Simulation summary

SnGe5C2 (space group Pmm2, orthorhombic) was studied in r²SCAN (remark: doubtful), where its DOS within ~0.4 eV of EF equals 0.251 states/eV per atom. The (2-1-12) surface of Ti6ON2 (space group P-31m) was studied in r2SCAN+rVV10, where its γ_surf equals 2.58 J/m^2. MgTe (100) (space group P42/mnm, tetragonal) (15.5 Å film) was studied in HSE06, where its computed VBM–CBM gap equals 3.30 eV. Experimentally, bulk MgTe (F-43m) has a band gap of 3.6 eV. Within r2SCAN with HSE06 band edges, the hydrogen interstitial in Be2SnSiAs4 (space group I-4, tetragonal) is found to have an E(−1/+1) - E_VBM of 0.73 eV and an E_CBM - E(−1/+1) of 0.58 eV. ZrCoGa5 (space group P4/mmm, tetragonal) was studied in r²SCAN, where its wavelength of the dip in reflectivity equals 580 nm and its reflectance at the dip equals 46 %. LaCuFeO4(O2) (space group P1, triclinic) was studied in r2SCAN+U, where its net magnetic moment μ equals 0.00 μB per atom. AuGeTe (space group Pmn21, orthorhombic) was studied in r2SCAN+rVV10, where its cell volume per atom equals 25.7 A^3/atom. Within r²SCAN, Ca2Ru2O7 (space group Ima2, orthorhombic) is found to have a slope of Eg versus pressure of -1.4 meV/GPa, a computed hydrostatic deformation potential of the gap (dE_g/dlnV) of 0.21 eV, a computed slope of the minimum direct gap vs. ln(V/V0) of 0.19 eV, a normalized volume derivative of the magnetic moment, (V/M)(dM/dV) of 0.05 and a bulk modulus of elasticity of 156 GPa.